We ran r2SCAN+rVV10 on KAlSi2S6 in I4/mcm and found that its volume per atom is 25.6 A^3/atom.

When TeO2 in Pnma is calculated with HSE06 hybrid DFT, the high-frequency dielectric constant ε∞ is 4.96, the refractive index is 2.23, the Δn is 0.549, the reflectivity below the band gap is 0.145 and the electronic part of the polarisability (αel) is 5.77 Å³ per formula unit. When TeO2 (alpha, tetragonal paratellurite, P41212) is measured, the electronic permittivity is 5.38 (single crystal, along c, 300 K, FT-IR reflectance). When TeO2 (amorphous) is measured, the refractive index is 2.2 (at 589 nm). When TeO2 (tellurite, Pbca) is measured, the size of the birefringence is 0.35 (single crystal, at 671 nm).

We ran r2SCAN meta-GGA on MnHf2Te2 (manganese hafnium telluride) in I4/mmm and found that its mass density is 8.98 g cm⁻³, its cohesion energy is 4.65 eV per atom and its density of states at the Fermi level is 0.516 per eV per atom.

When Bi4O7 (bismuth oxide) in P-1 is calculated with r2SCAN+rVV10, the calculated band gap is 1.51 eV. Experimentally, it has a band gap of 1.82 eV (powder, UV-vis diffuse reflectance).

We ran r2SCAN meta-GGA on intermetallic La3RuPd2 in Cmmm and found that its interband imaginary permittivity ε″ at 3 eV is 12 and its interband imaginary permittivity ε″ at 5 eV is 9.2.

When SrLuAuSe3 (strontium lutetium gold selenide) in P21/m is calculated with r2SCAN+rVV10, the distance to the convex hull is 52 meV per atom, the cohesion energy is 4.73 eV per atom, the mass density is 7.78 g cm⁻³ and the formation energy E_f calculated with spin–orbit coupling (SOC) is -1.647 eV per atom.

When a neutral sulfur-site vacancy (V_S) in Rb4MoS4 (rubidium molybdenum sulfide) in P-43m (36-atom simulation cell, with respect to the elemental phases) is calculated with GGA-PBEsol, the defect formation enthalpy ΔHf is 3.10 eV.

We ran HSE06 hybrid DFT on CsZn2HP2O8 in Cmce and found that its calculated band gap is 6.03 eV.

We ran HSE06 hybrid DFT on B on Si's site in amorphous HfSiO4 (mean over sites) (remark: this method failed its lab check; a learned potential made the glass) and found that its E(-/0) - E_VBM is 1.38 eV and its E_CBM - E(-/0) is 4.56 eV.

When Ca2Pt6GeAs in Pmmn is calculated with r2SCAN meta-GGA, the calculated band gap is 0.00 eV.

When Cu2Ga2STe3 in C2 ((001) biaxial strain, ε = +1%) is calculated with r2SCAN+SOC, the E_strained − E_unstrained is 1.521 meV per atom and the average in-plane stress (tensile positive) is 0.967 GPa.

When NiAs-type TiS (-1.2% axial strain in the [1-100] direction) is calculated with HSE06 hybrid DFT, the average DOS within approximately ±0.2 eV of the Fermi level is 0.315 states/eV per atom, the Fermi velocity averaged over the Fermi surface is 3.433 10⁵ m/s, the E_strained − E_unstrained is 0.415 meV per atom and the uniaxial stress σ (positive in tension) is -1.446 GPa.